Calculated properties

crystal; space group; case; theory; result; experiment
potassium metaarsenate; P1̄; -; r2SCAN; lattice thermal conductivity in its best direction at 300 K by the Boltzmann equation in r2SCAN 0.66 W/(m K); -
MgAl₂As₂Se; Imm2; temperature: 300; r2SCAN+rVV10; "lattice thermal conductivity in its best direction at 300 K by the Boltzmann equation in r2SCAN 33.94 W/(m K); mean lattice thermal conductivity with one isotope of each element at 300 K by the Boltzmann equation in r2SCAN 29.30 W/(m K); share of the heat-carrying phonons' scattering that is by four-phonon collisions at 300 K by the Boltzmann equation in r2SCAN 10.5 %; free path beyond which half of the heat is carried at 300 K by the Boltzmann equation in r2SCAN 201.2 nm; lattice thermal conductivity along a at 300 K by the Boltzmann equation in r2SCAN 33.94 W/(m K); lattice thermal conductivity along b at 300 K by the Boltzmann equation in r2SCAN 23.67 W/(m K)"; -
zincblende magnesium telluride; -; temperature: 300; r2SCAN+rVV10; "lattice thermal conductivity in its best direction at 300 K by the Boltzmann equation in r2SCAN 15.29 W/(m K); mean lattice thermal conductivity with one isotope of each element at 300 K by the Boltzmann equation in r2SCAN 16.04 W/(m K); share of the heat-carrying phonons' scattering that is by four-phonon collisions at 300 K by the Boltzmann equation in r2SCAN 18.3 %; free path beyond which half of the heat is carried at 300 K by the Boltzmann equation in r2SCAN 122.8 nm; lattice thermal conductivity along a at 300 K by the Boltzmann equation in r2SCAN 15.29 W/(m K); lattice thermal conductivity along b at 300 K by the Boltzmann equation in r2SCAN 15.29 W/(m K)"; -
2H-molybdenum diselenide; -; temperature: 300; r2SCAN+D4; "lattice thermal conductivity in its best direction at 300 K by the Boltzmann equation in r2SCAN 51.16 W/(m K); mean lattice thermal conductivity with one isotope of each element at 300 K by the Boltzmann equation in r2SCAN 37.60 W/(m K); share of the heat-carrying phonons' scattering that is by four-phonon collisions at 300 K by the Boltzmann equation in r2SCAN 4.2 %; free path beyond which half of the heat is carried at 300 K by the Boltzmann equation in r2SCAN 143.9 nm; lattice thermal conductivity along a at 300 K by the Boltzmann equation in r2SCAN 51.16 W/(m K); lattice thermal conductivity along b at 300 K by the Boltzmann equation in r2SCAN 51.16 W/(m K)"; thermal conductivity = 30 W/(m K) (in the basal plane, 295 K, frequency-domain magneto-optical Kerr effect)
Ba3Al2Bi4; C2/c; temperature: 300; r2SCAN; "lattice thermal conductivity in its best direction at 300 K by the Boltzmann equation in r2SCAN 0.82 W/(m K); mean lattice thermal conductivity with one isotope of each element at 300 K by the Boltzmann equation in r2SCAN 0.64 W/(m K); share of the heat-carrying phonons' scattering that is by four-phonon collisions at 300 K by the Boltzmann equation in r2SCAN 14.1 %; free path beyond which half of the heat is carried at 300 K by the Boltzmann equation in r2SCAN 11.0 nm; lattice thermal conductivity along a at 300 K by the Boltzmann equation in r2SCAN 0.58 W/(m K); lattice thermal conductivity along b at 300 K by the Boltzmann equation in r2SCAN 0.82 W/(m K)"; -
Mg₂HgSe₃; Cc; -; r2SCAN+rVV10; lattice thermal conductivity in its best direction at 300 K by the Boltzmann equation in r2SCAN 1.30 W/(m K); -
Ca4Ta2O9; P-3c1; -; r2SCAN; lattice thermal conductivity in its best direction at 300 K by the Boltzmann equation in r2SCAN 5.08 W/(m K); -
stannite Cu₂CdSiTe₄; I4̄2m; temperature: 300; r2SCAN; "lattice thermal conductivity in its best direction at 300 K by the Boltzmann equation in r2SCAN 5.28 W/(m K); mean lattice thermal conductivity with one isotope of each element at 300 K by the Boltzmann equation in r2SCAN 5.02 W/(m K); share of the heat-carrying phonons' scattering that is by four-phonon collisions at 300 K by the Boltzmann equation in r2SCAN 16.9 %; free path beyond which half of the heat is carried at 300 K by the Boltzmann equation in r2SCAN 107.5 nm; lattice thermal conductivity along a at 300 K by the Boltzmann equation in r2SCAN 5.28 W/(m K); lattice thermal conductivity along b at 300 K by the Boltzmann equation in r2SCAN 5.28 W/(m K)"; -
LaSiO₃F; P6̄2c; -; r2SCAN; lattice thermal conductivity in its best direction at 300 K by the Boltzmann equation in r2SCAN 2.06 W/(m K); -
ZnAl2GeN4; Pmn21; temperature: 300; r2SCAN; "lattice thermal conductivity in its best direction at 300 K by the Boltzmann equation in r2SCAN 77.54 W/(m K); mean lattice thermal conductivity with one isotope of each element at 300 K by the Boltzmann equation in r2SCAN 77.87 W/(m K); share of the heat-carrying phonons' scattering that is by four-phonon collisions at 300 K by the Boltzmann equation in r2SCAN 3.0 %; free path beyond which half of the heat is carried at 300 K by the Boltzmann equation in r2SCAN 618.5 nm; lattice thermal conductivity along a at 300 K by the Boltzmann equation in r2SCAN 77.54 W/(m K); lattice thermal conductivity along b at 300 K by the Boltzmann equation in r2SCAN 63.62 W/(m K)"; -
Cs₄Mg₃Br₄Cl₆; Cmce; temperature: 300; r2SCAN; "lattice thermal conductivity in its best direction at 300 K by the Boltzmann equation in r2SCAN 0.40 W/(m K); mean lattice thermal conductivity with one isotope of each element at 300 K by the Boltzmann equation in r2SCAN 0.35 W/(m K); share of the heat-carrying phonons' scattering that is by four-phonon collisions at 300 K by the Boltzmann equation in r2SCAN 17.4 %; free path beyond which half of the heat is carried at 300 K by the Boltzmann equation in r2SCAN 5.7 nm; lattice thermal conductivity along a at 300 K by the Boltzmann equation in r2SCAN 0.37 W/(m K); lattice thermal conductivity along b at 300 K by the Boltzmann equation in r2SCAN 0.27 W/(m K)"; -
GaAlSb₂; R3m; -; r2SCAN; lattice thermal conductivity in its best direction at 300 K by the Boltzmann equation in r2SCAN 42.22 W/(m K); -
CaB₂C₆; Fmm2; -; r2SCAN+rVV10; lattice thermal conductivity in its best direction at 300 K by the Boltzmann equation in r2SCAN 79.88 W/(m K); -
baddeleyite-type niobium oxynitride; -; -; r2SCAN; lattice thermal conductivity in its best direction at 300 K by the Boltzmann equation in r2SCAN 20.46 W/(m K); -
La₂Si₂P₅H; P2₁; temperature: 300; r2SCAN; "lattice thermal conductivity in its best direction at 300 K by the Boltzmann equation in r2SCAN 8.34 W/(m K); mean lattice thermal conductivity with one isotope of each element at 300 K by the Boltzmann equation in r2SCAN 5.71 W/(m K); share of the heat-carrying phonons' scattering that is by four-phonon collisions at 300 K by the Boltzmann equation in r2SCAN 3.7 %; free path beyond which half of the heat is carried at 300 K by the Boltzmann equation in r2SCAN 51.9 nm; lattice thermal conductivity along a at 300 K by the Boltzmann equation in r2SCAN 5.76 W/(m K); lattice thermal conductivity along b at 300 K by the Boltzmann equation in r2SCAN 8.34 W/(m K)"; -
Cu₂ZnSiTe₂Se₂; C2; temperature: 300; r2SCAN; "lattice thermal conductivity in its best direction at 300 K by the Boltzmann equation in r2SCAN 4.23 W/(m K); mean lattice thermal conductivity with one isotope of each element at 300 K by the Boltzmann equation in r2SCAN 3.81 W/(m K); share of the heat-carrying phonons' scattering that is by four-phonon collisions at 300 K by the Boltzmann equation in r2SCAN 13.1 %; free path beyond which half of the heat is carried at 300 K by the Boltzmann equation in r2SCAN 98.6 nm; lattice thermal conductivity along a at 300 K by the Boltzmann equation in r2SCAN 3.89 W/(m K); lattice thermal conductivity along b at 300 K by the Boltzmann equation in r2SCAN 3.79 W/(m K)"; -